Simulation summary

Calculations on trigonal Al3Ga2InAs6 (space group P3m1) with GGA-PBEsol yield a heat of formation of -0.3 eV/atom. Calculations on tetragonal CaC2 (space group I4/mmm) with GGA-PBEsol yield a heat of formation of 0.1 eV/atom. In experiments on it, the formation enthalpy is -0.217 eV/atom (298 K). With r²SCAN+U, we obtain for monoclinic FeCuBaF6 (space group P21/c) a heat of formation of -2.8 eV/atom. With LDA, we obtain for triclinic Cd2ZnS2Se (space group P1) (remark: doubtful: it includes the strain energy of another functional's geometry) a heat of formation of -0.6 eV/atom. With r²SCAN+rVV10, we obtain for rhombohedral GeTe a heat of formation of 0.0 eV/atom. Experiment gives it a formation enthalpy of -7.8 kcal/mol, or -0.169 eV/atom (298 K). Calculations on monoclinic Al4LaNaSi4 (space group C2/m) with r²SCAN yield a heat of formation of -0.3 eV/atom. Calculations on trigonal ZnCd2Mg3Se6 (space group P3m1) with PET-OMat-S (machine-learned potential) yield a heat of formation of -0.9 eV/atom. Calculations on L12 Cu3Au with r²SCAN yield a heat of formation of 0.0 eV/atom. Experiment gives it a formation enthalpy of -28.45 kJ/mol, or -0.07372 eV/atom (quoted from Orr). Calculations on rhombohedral Pd6BP (space group R-3) with r²SCAN yield a heat of formation of -0.4 eV/atom. With r²SCAN, we obtain for Li2Si (space group R-3m) a heat of formation of -0.2 eV/atom. With vdW-DF2, we obtain for spodumene (AlLiSi2O6) a heat of formation of -3.0 eV/atom. In the lab, it shows a formation enthalpy of -3.1558 eV/atom (spodumene, 298 K). With r²SCAN, we obtain for tetragonal OsSrKO4 (space group I4mm) a heat of formation of -1.9 eV/atom.